MgZr3Sc3Sn in Pm by SCAN+rVV10 → density of states within about 0.4 eV of the Fermi level 1.184 states/eV per atom, energy of mixing from MgZr6Sn and MgSc6Sn in the P-6m2 structure 32.40 meV/atom
YMn3Pd12 in P4/mmm by r2SCAN → log moment slope with log volume 0.21, hydrostatic bulk modulus 153 GPa
A15 AuTi₃ by PBEsol (remark: without LO-TO splitting) → highest zone-center phonon frequency 314 cm⁻¹
BaCaGe₄O₁₀ in P1, no. 1 by r2SCAN+D3(BJ) (remark: doubtful: it includes the strain energy of another functional's geometry) → formation energy -2.27 eV per atom
O₁₆Sr₂Zr₇ in R3̄, no. 148, T/K = 300 by r2SCAN → median free path (heat carriers) 39 nm, median speed (heat carriers) 3.8 km/s, median lifetime (heat carriers) 9.4 ps
sodium ozonide (NaO₃) in P2₁, no. 4, at p = 10 GPa by optB88-vdW (remark: doubtful: the cells may differ in a second way, such as a distortion that only some of them made, so their differences needn't come from the stated change) → volume 10.1 Å³ per atom [experimental value: NaO3 (Imm2) at ambient pressure: volume 13.33 Å³/atom (diffraction)]
zinc-blende indium(III) phosphide in F4̄3m, no. 216, In-site Ta, optimal growth conditions for forming the defect by r2SCAN+rVV10 with HSE06 band edges → formation energy with Fermi level at valence band top (charge +2) 1.36 eV, formation energy with Fermi level at valence band top (charge +1) 1.93 eV, formation energy with Fermi level at valence band top (charge 0) 2.84 eV, formation energy with Fermi level at valence band top (charge -1) 4.78 eV
MgO₆Pd₂Pt in Cmmm, no. 65, O self-interstitial, atomic chemical potentials pinned by the products of host decomposition by r2SCAN with HSE06 band edges (remark: further charges may be stable) → formation energy with Fermi level in mid gap 1.91 eV
Co₃Hf₂Ni in R3̄m, no. 166 by r2SCAN → magnetisation 0.46 T, spin polarisation at Fermi level -33 %
Au₅La₅Ni₂ in C2/m, no. 12 by r2SCAN → formation energy -0.72 eV per atom
barium hafnium sulfide (BaHfS₃) in Cmmm, no. 65 by TASK → calculated smallest direct gap 1.756 eV
CaCoGa6 in P4/mmm, neutral Ca vacancy, 32-atom cell by r2SCAN → density of states within about 0.4 eV of the Fermi level 0.442 states/eV per atom